Ionization energy
- antimony (Sb): 831 kJ/mol
- tellurium (Te): 869 kJ/mol
- iodine (I): 1008 kJ/mol
- xenon (Xe): 1170 kJ/mol
- cesium (Cs): 376 kJ/mol
- barium (Ba): 503 kJ/mol
- lanthanum (La): 538 kJ/mol
- cerium (Ce): 534 kJ/mol
- praseodymium (Pr): 528 kJ/mol
- neodymium (Nd): 533 kJ/mol